At the r2SCAN+U level, B2 Ba1 Fe2 O7 (R32) shows an electron effective mass of 28.00 electron masses.

According to r2SCAN, CrFeCoAl (F-43m) has a magnetisation of 0.49 T and a spin polarisation at Fermi level of 82 %. As measured, CrFeCoAl (alloy, Pm-3m) has a saturation moment per atom of 0.5175 μB (saturation magnetization at 5 K).

According to vdW-DF3-opt1, ordered OsAl1.5Ga0.5 (C2) has a computed band gap of 0.42 eV.

At the r2SCAN level, C1 Ga1 La1 O1 (R-3m) shows a hole mass (harmonic mean over directions) of 0.974 m_e.

At the r2SCAN+rVV10 level, I41/amd Sn(100) on Cmc21 WP2(010) shows a work of separation of 1.17 J/m², a shortest distance across of 2.67 Å and a contact potential of -0.990 eV.

At the r2SCAN+D3(BJ) level, Ga1 In2 S1 Te2 (P4mm) (under an applied pressure of 3 GPa) shows a volume of 26.3 Å³ per atom.

At the r2SCAN+rVV10 level, Dy3Au4Zn2 (Pnma) shows a mean surface energy of the equilibrium shape of 1.43 J/m², a share of the equilibrium shape on its main form of face of 29 %, a flatness of the equilibrium shape of 1.199, an elongation of the equilibrium shape of 1.02, a sphericity of the equilibrium shape of 0.96 and a formation energy of a 5 nm particle of -0.576 eV per atom.

According to r2SCAN, F1 La1 Se1 (P63/mmc) (T/K = 300) has a lattice thermal conductivity within one 100 nm grain (a) of 4.2 W/(m K), a lattice thermal conductivity within one 100 nm grain (b) of 4.2 W/(m K) and a lattice thermal conductivity within one 100 nm grain (c) of 3.8 W/(m K).